Calculated properties

When CeSF (P4/nmm, no. 129) is calculated with HSE06, the calculated band-gap energy is 2.0 eV. In experiments on CeSF (P4/nmm), the optical gap is 2.08 eV (at an unstated temperature, by optical spectroscopy). We ran HSE06 on Ag6Cl5F (C2/m, no. 12) and found that its calculated band-gap energy is 2.0 eV. We ran HSE06 on Sn2SeSO10 (C2, no. 5) (at p = 3 GPa) and found that its calculated band-gap energy is 4.5 eV. When AgAl3As2Te2 (P-4m2, no. 115) is calculated with GW (G₀W₀@r2SCAN), the calculated band-gap energy is 1.9 eV. We ran r²SCAN on SnGe4Se4Te (R3m, no. 160) and found that its calculated band-gap energy is 0.3 eV. We ran HSE06 on Li3MnCl6 (P21/c, no. 14) and found that its calculated band-gap energy is 2.2 eV. When La2Mn2O5 (Pbam) (+4.5% shear strain between [001] and [010]) is calculated with r²SCAN, the calculated band-gap energy is 0.0 eV. We ran r²SCAN on Cr2SiO4 (Fddd) and found that its calculated band-gap energy is 2.4 eV. When TaNb5C3 (Cm, no. 8) is calculated with HISS, the calculated band-gap energy is 0.0 eV. We ran r2SCAN+D3(BJ) on the (100) surface of RbNa2TaSe4 (I-42m) (15.1 Å film) and found that its calculated band-gap energy is 2.3 eV. We ran r2SCAN+rVV10 on AsF3 (Pna21) (at 3 GPa) and found that its calculated band-gap energy is 5.5 eV. When ZnCoRhO4 (Imma) is calculated with HSE06, the calculated band-gap energy is 2.5 eV. When AuCoP (P4/nmm, no. 129) (using the RhCoP cell parameters) is calculated with LDA, the calculated band-gap energy is 0.0 eV. When chalcopyrite LiInSe2 is calculated with HSE06+D3, the calculated band-gap energy is 2.7 eV. When LiInSe2 (Pna21) is measured, the band gap is 2.85 eV. When KYb(CO3)2 (C2/c, no. 15) is calculated with HSE06, the calculated band-gap energy is 4.1 eV. We ran r²SCAN on Ni2ZnGa2 (P-3m1, no. 164) and found that its calculated band-gap energy is 0.0 eV. When HfTi2N4 (C2/m, no. 12) is calculated with r²SCAN, the calculated band-gap energy is 1.1 eV. We ran HSE06 on Pd2P(111) surface (Fm-3m, no. 225) (t_film = 19.6 Å) and found that its calculated band-gap energy is 0.0 eV. When Sr4ZnIn (P4/mmm) (+2.4% uniaxial strain along [001], other dimensions held) is calculated with r2SCAN+SOC, the calculated band-gap energy is 0.0 eV. When Tl2U2O7 (Imma, no. 74) is calculated with r²SCAN, the calculated band-gap energy is 1.9 eV. When KTlInTaSe4 (I222, no. 23) is calculated with DD-r2SCANH, the calculated band-gap energy is 2.8 eV. When YAgZn10 (Pmmm, no. 47) is calculated with r²SCAN, the calculated band-gap energy is 0.0 eV. When TlTaF6 (R-3m) is calculated with HSE06, the calculated band-gap energy is 6.2 eV. When Ti2Ir (I4/mcm, no. 140) is calculated with LDA, the calculated band-gap energy is 0.0 eV. When C20Cl14N4 (P-1, no. 2) (at p = 3 GPa) is calculated with HSE06+D3, the calculated band-gap energy is 2.0 eV. When BaSrTa2O6 (P4/mmm) is calculated with WC, the calculated band-gap energy is 0.0 eV. We ran DD-r2SCANH on MgV2O6 (C2/m, no. 12) (under biaxial strain of -0.8% in the (001) plane) (remark: doubtful: this method may have relaxed the cell to another structure than the given one) and found that its calculated band-gap energy is 5.3 eV. When cobaltite (CoAsS) is calculated with WC, the calculated band-gap energy is 0.9 eV. As measured, it has a band gap of 0.75 eV (cobaltite, 298 K). When BaSr2Lu2O6 (I4/mmm) (on the lattice of BaSr2Sc2O6) is calculated with CAM-B3LYP+SOC, the calculated band-gap energy is 7.0 eV. When NiPtTeO6 (P42nm, no. 102) is calculated with HSE06, the calculated band-gap energy is 2.2 eV. When Ti4Ir (I4/m) is calculated with r2SCAN+rVV10, the calculated band-gap energy is 0.0 eV. We ran r2SCAN+rVV10 on Sr2Ca2P2O (I4/mmm, no. 139) and found that its calculated band-gap energy is 1.5 eV.